- BPS4 (I222): r²SCANh cell volume per atom 23.9 Å^3/atom [lab value: volume = 22.15 Å³/atom (diffraction)]
- BaTe2S (Cmcm): optB86b-vdW cell volume per atom 32.2 Å^3/atom
- cubic sodium monosulfide, +1% biaxial strain in the (001) plane: DFT (LDA) cell volume per atom 22.3 Å^3/atom [lab value: unstrained Na2S (Fm-3m): volume = 23.39 Å³/atom (diffraction)]
- MnGdNaF6 (P3): DFT-PBE cell volume per atom 12.6 Å^3/atom
- In2Zn (Fm-3m): PET-OMat-S (machine-learned potential) cell volume per atom 24.7 Å^3/atom
- orthorhombic LaInO3 (Pnma): DFT-r2SCAN cell volume per atom 14.1 Å^3/atom [lab value: volume = 13.97 Å³/atom (295 K, diffraction)]
- ThTeF2 (Pmmn): r²SCAN+D4 cell volume per atom 19.4 Å^3/atom
- BiMgSrH (P3m1): DFT-r2SCAN cell volume per atom 24.8 Å^3/atom
- ZnKSb (P-6m2), +1.5% biaxial strain in the (0001) plane: DFT-PBEsol cell volume per atom 31.6 Å^3/atom [lab value: unstrained ZnKSb (P63/mmc): volume = 31.24 Å³/atom (diffraction)]
- Zr2Te3I (Pm): r²SCAN+rVV10 cell volume per atom 31.3 Å^3/atom
- SnTlSr (P6_3mc): DFT-r2SCAN cell volume per atom 33.0 Å^3/atom
- Fe2Hg3Ca4O10 (R-3m): DFT-PBEsol cell volume per atom 15.0 Å^3/atom